DFT results

Crystal & Symmetry & System & Functional & Remark & Result & measured \\
\hline
boron nitride & F-43m, #216 & at p = 4 GPa & r²SCAN & - & calculated minimum direct band gap 9.582 eV & BN (hexagonal (layered), P63/mmc): smallest direct gap = 6.42 eV (film, 300 K, photocurrent excitation spectroscopy) \\
GaAs, doped with 10^20 cm⁻³ Be, grown at 900 °C with anion share 0.65 & - & - & VASP (PBEsol with hybrid band edges) & - & decimal logarithm of the hole number density per cubic centimetre 19.99; acceptor ionisation energy 0.0202 eV; supersaturation expressed as a chemical potential difference -0.163 eV & - \\
NaRhO2 (sodium rhodium oxide) & R-3m, #166 & at the lattice parameters of CuRhO2 & PW91 & doubtful: the gap is so narrow that the bands may be crossed or inverted & calculated bandgap 0.08 eV & unstrained NaRhO2 (R-3m): band gap = 1.8 eV (298 K, UV-vis diffuse reflectance) \\
Mg3SbAs & C2/m, #12 & - & r²SCAN+rVV10 & - & heat of formation -0.58 eV atom⁻¹ & - \\
Fe4Mo2O13 & P312 & - & r²SCAN & - & volumetric mass density 4.19 g/cm³; energy relative to the most stable decomposition products 55 meV atom⁻¹; cohesive energy E_c 5.23 eV atom⁻¹ & - \\
ZnBN & P-6m2, #187 & - & r²SCAN+rVV10, for the best-conducting or the mean polarisation & - & interband onset energy (interband ε₂ = 1, best-conducting or average polarisation) 2.27 eV; lowest plasmon energy for the most conductive or the average polarisation 1.83 eV & - \\
LiCu3BrCl3 & R3m, #160 & - & HSE06 & - & calculated bandgap 3.01 eV & - \\
AlB4O6N & P63mc, #186 & - & AFQMC on the volume (against r²SCAN) & - & relative change in cell volume on going from DFT to auxiliary-field QMC 0.0 % & - \\